Computed values

## CsBaCl₃ (Pnma)
r²SCAN+rVV10 results
volume: 34.3 Å^3/atom

## ZrNb₃Mo₂N₆ (P3m1), -1.2% (0001) biaxial strain
PBE results
N(E) within ~0.4 eV of EF: 0.356 states/eV per atom
elastic strain energy: 6.159 meV/atom
average in-plane stress (σxx + σyy)/2 (tensile > 0): -7.606 GPa

## NaCrO(SO₄) (C2/c)
r²SCAN+U results
formation energy from the elements: -1.90 eV atom⁻¹

## CA2 (C2/c)
DD-r²SCANH results
calculated bandgap energy: 8.07 eV

## Sn₂IF₃ (Pmmn)
HSE06+D3 results
calculated bandgap energy: 3.25 eV

## Ti₃Mn (Pm-3n)
PBEsol results
volume: 14.8 Å^3/atom

## Bi₂O₂(BO₃) (Cmc2₁)
r²SCAN, for the best-conducting or the mean polarisation results
remark: above a zero of ε1 at 1.16 eV that is too damped to count
Epl of the lowest plasmon mode (best-conducting or average polarization): 10.89 eV

## K₂OsTaO₆ (P4/mmm)
r2SCAN results
density: 7.39 g/cm3
cohesive energy (E_coh): 5.67 eV atom⁻¹

## olivine-type NaLuSiO₄
r2SCAN results
formation energy from the elements: -3.20 eV atom⁻¹

## SrIBrF (C2/m)
r2SCAN results
density: 4.51 g/cm3
cohesive energy (E_coh): 3.81 eV atom⁻¹

## Tl₂CuPdCl₆ (P2₁/m)
r²SCAN+rVV10 results
density: 4.12 g/cm3
cohesive energy (E_coh): 3.02 eV atom⁻¹

## C₅H₁₀N₂Cl₂ (Pbcn)
r²SCAN+D4 results
density: 1.37 g/cm3
E_compound − E_competing phases: 278 meV/atom

## Cs2EuF6 (I4/mmm)
r2SCAN results
density: 4.37 g/cm3
cohesive energy (E_coh): 4.06 eV atom⁻¹

## Sb₂AsS₂ (C2/m)
r²SCAN+rVV10 results
volume: 24.5 Å^3/atom
expt.: volume = 24.04 Å³/atom (diffraction)

## 1T-tantalum(IV) selenide
rev-vdW-DF2 results
density: 8.61 g/cm3
E_compound − E_competing phases: 20 meV/atom
density of states at the Fermi level: 0.52 per eV per atom
expt.: density = 8.569 g/cm³ (1T)

## CsPdTlP₂ (Cmcm)
r²SCAN+rVV10 results
formation energy from the elements: -0.41 eV atom⁻¹